DFT results

Within RPBE, InP (+0.75% biaxial strain in the (001) plane) is found to have a hole effective mass (harmonic mean over directions) of 0.077 m₀, a strain energy of 0.668 meV/atom and a mean in-plane normal stress in the tension-positive convention of 0.585 GPa. When unstrained InP (F-43m) is measured, the hole mass is 0.56 m_e (300 K).
Within WC, YGaN2 (space group P-4m2) is found to have a hole effective mass (harmonic mean over directions) of 1.369 m₀.
HgZn3Te4 (space group Cm) was studied in PBEsol, where its hole effective mass (harmonic mean over directions) equals 0.151 m₀.
Within PBEsol, AlBAs2 (space group P-4m2) (+2% biaxial strain in the (001) plane, other dimensions held) is found to have a hole effective mass (harmonic mean over directions) of 0.206 m₀, a strain energy of 9.005 meV/atom and a mean in-plane normal stress in the tension-positive convention of 3.905 GPa.
LiF was studied in GLLB-SC (remark: doubtful), where its hole effective mass (harmonic mean over directions) equals 1.000 m₀.
Within PBEsol, Sr2PBr (space group R-3m) is found to have a hole effective mass (harmonic mean over directions) of 0.673 m₀, a Hill shear modulus of 20.42 GPa, an E_Hill of 50.79 GPa, a c11 of 67.60 GPa and a c12 of 19.61 GPa.
Within PBEsol, zircon-type LuPO4 is found to have a hole effective mass (harmonic mean over directions) of 2.981 m₀, a Hill shear modulus of 72.14 GPa, an E_Hill of 187.7 GPa, a c11 of 294.4 GPa, a c12 of 33.21 GPa and a c13 of 104.2 GPa. In the lab, it shows a shear modulus of 73.3 GPa (Hill average of elastic constants measured by Brillouin scattering), a Young's modulus of 192.1 GPa (Hill average of elastic constants measured by Brillouin scattering), a C11 of 320 GPa (Brillouin scattering), a C12 of 36 GPa (Brillouin scattering) and a C13 of 115 GPa (Brillouin scattering).
Sn2ZrGeO8 (space group Pmm2) was studied in AM05, where its hole effective mass (harmonic mean over directions) equals 1.695 m₀.
Pb5STe4 (space group I4/mmm) (at 1.5 GPa) was studied in SCAN, where its hole effective mass (harmonic mean over directions) equals 0.114 m₀.
Within PBE, ScAl2N3 (space group I-4m2) (remark: doubtful) is found to have a hole effective mass (harmonic mean over directions) of 1.782 m₀.
Within PBEsol, CaC2 (space group I4/mmm) (at 10 GPa) (remark: doubtful) is found to have a hole effective mass (harmonic mean over directions) of 2.076 m₀.
MgZn2SSe2 (space group I-4m2) was studied in mBJ, where its hole effective mass (harmonic mean over directions) equals 0.548 m₀.
Al3BN4 (space group Cm) was studied in GLLB-SC, where its hole effective mass (harmonic mean over directions) equals 0.829 m₀.
Rb2Te (space group Fm-3m) (on the lattice of Rb2Se) was studied in WC (remark: doubtful), where its hole effective mass (harmonic mean over directions) equals 1.701 m₀.
Within GLLB-SC, antifluorite Li2Se (space group Fm-3m) is found to have a hole effective mass (harmonic mean over directions) of 0.668 m₀.
A sheet of Sb2Se2Te (+2.25% biaxial strain in its plane) was studied in r2SCAN, where its hole effective mass (harmonic mean over directions) equals 0.520 m₀.